ordered GeSe0.875S0.125 (space group P-1, No. 2), Se 3d5/2; DFT-HSE06; binding energy with respect to the top of the valence band: 53.07 eV
Sc2InS4(001) slab (space group C2/m, No. 12); DFT-r2SCAN; surface energy σ: 0.3 J m-2
θ-Al2O3, Zn hopping between interstitial positions, charge state 0; RPA+ on r²SCAN's orbitals (remark: this method missed its lab check); activation energy for migration along [0 1 0]: 0.56 eV
SrZn5(11-20) slab (space group P6/mmm, No. 191); DFT-r2SCAN; work function φ: 3.7 eV
Li2ZrO3 (space group Cmmm), (100) surface, 6.3 Å film; mTASK; surface electron affinity χ: 1.0 eV
Cs2WBrF6 (space group C2/m, No. 12); r²SCAN+U; hole effective mass along the c axis: 5.1 m_0; m*h,b: 11 m_0
Hg2Cu3S3Te2 (space group R3m); DFT-HSE06; E_f: -0.1 eV per atom
Ag3Au2In (space group P-3m1); G0W0 from r²SCAN; G0W0 quasiparticle lifetime of electrons 2 eV above the Fermi level: 21.3 fs; G0W0 electron inelastic mean free path at 2 eV: 26.0 nm; G0W0 electron inelastic mean free path at 5 eV: 4.9 nm; inelastic lifetime τ of 2 eV holes in the G0W0 approximation: 14.3 fs; hot-hole inelastic mean free path λh at 2 eV from one-shot GW: 12.8 nm
ZrSbH (space group P-6m2); DFT-r2SCAN; reflectivity for light of wavelength 450 nm: 42 %; reflectivity for light of wavelength 550 nm: 53 %; reflectivity for light of wavelength 633 nm: 55 %; reflectivity for light of wavelength 650 nm: 55 %
body-centered cubic W (110)/InAs (110) Schottky contact; r²SCAN+rVV10 with HSE06 band edges (remark: this method failed a lab check: a barrier's change between two metals on one substrate); Ec − EF at the interface: -0.68 eV; EF − Ev at the interface: 0.97 eV
Mg2CdZnTe4 (space group P-42m); r²SCAN+D3(BJ)-ATM; lowest optical phonon frequency at Γ (imaginary shown as negative): 43.03 1/cm; relative permittivity εr (electronic contribution, averaged over directions): 6.168; directionally averaged long-wavelength refractive index: 2.484; signed birefringence (nε − nω): -0.029
Sc6CuSb2 (space group P-62m); DFT-r2SCAN; d ln M/d ln V: 0.65; incompressibility K: 74.8 GPa
stannite-type Ag2ZnSnS4; WC; lowest optical phonon frequency at Γ (imaginary shown as negative): 32.70 1/cm
ZrI3 (space group Pmmn); SCAN; volume per atom: 41 Å^3/atom; vs experimental value: ZrI3 (P63/mcm): volume = 37.78 Å³/atom (diffraction)
MnRh2As (space group Immm, No. 71); DFT-r2SCAN; PDOS(EF) of manganese 3d orbitals per eV per atom of Mn: 0.21; PDOS(EF) of rhodium 4d orbitals per eV per atom of Rh: 0.35; PDOS(EF) of arsenic 4s orbitals per eV per atom of As: 0.061; PDOS(EF) of arsenic 4p orbitals per eV per atom of As: 0.19
Y2Cu4ZnGe3 (space group P-4m2, No. 115); DFT-r2SCAN; density of states at the Fermi level: 0.30 per eV per atom